crystal; space group; method; remark; result; expt.
PdFr4Si2O7; P-1; DFT-HSE06; -; "theoretical minimum direct energy gap 4.08 eV; theoretical electronic band gap E_g with SOC included 3.90 eV; theoretical smallest direct gap including spin–orbit coupling (SOC) 4.05 eV"; -
trigonal Bi2Mg3; -; OFR2; -; theoretical minimum direct energy gap 0.26 eV; -
Pa2LiNa3Se6; C2/m; DFT-HSE06; -; theoretical minimum direct energy gap 2.25 eV; -
C10H6Br2; Pnma; DFT-HSE06; -; "theoretical minimum direct energy gap 2.05 eV; theoretical electronic band gap E_g with SOC included 2.05 eV"; -
MgMn4S5; R-3m; DFT-HSE06; -; theoretical minimum direct energy gap 3.16 eV; -
AcSb3S6; P21/m; r²SCAN+rVV10; -; "theoretical minimum direct energy gap 1.14 eV; theoretical electronic band gap E_g with SOC included 1.06 eV"; -
KAm(SO4)2; P-1; DFT-HSE06; -; theoretical minimum direct energy gap 3.47 eV; -
RbLuN4O12; P-421c; DFT-HSE06; -; "theoretical minimum direct energy gap 5.84 eV; theoretical density 2.82 g/cm3; energy relative to competing phases 3 meV/atom"; -
Ac2HoRb3Te6; C2/m; DFT-HSE06; 4f levels left out; theoretical minimum direct energy gap 2.74 eV; -
GaInCu2Se4; I-42m; DFT-HSE06; -; "theoretical minimum direct energy gap 0.83 eV; theoretical electronic band gap E_g with SOC included 0.75 eV"; -
Cd2Ba3P4; C2/m; DFT-HSE06; -; theoretical minimum direct energy gap 0.28 eV; -
FeBr2; C2/m; DFT-HSE06; -; theoretical minimum direct energy gap 3.25 eV; -
orthorhombic InAgS2; -; DFT-HSE06; -; theoretical minimum direct energy gap 1.61 eV; band gap 1.98 eV (300 K, polarized electroreflectance)
CaZrTi2O7; C2; DFT-HSE06; -; "theoretical minimum direct energy gap 5.56 eV; theoretical electronic band gap E_g with SOC included 5.41 eV"; -
InCeCl4; C2/c; DFT-HSE06; -; theoretical minimum direct energy gap 4.14 eV; -
MoLiCsBr6; C2; r²SCAN+U+rVV10; -; theoretical minimum direct energy gap 0.90 eV; -